Fe2V4O13 (space group P21/c)
functional: r2SCAN+U
volume: 15 A^3/atom
experiment: volume 14.66 Å³/atom (diffraction)

Y4SiN3 (space group P6_3/mmc)
functional: r2SCAN meta-GGA
volume: 17 A^3/atom

CH2ClF (space group P21)
functional: rev-vdW-DF2
volume: 13 A^3/atom
experiment: volume 13.39 Å³/atom (30 K, diffraction)

Ir4TaMg3 (space group Im-3m)
functional: r2SCAN meta-GGA
volume: 15 A^3/atom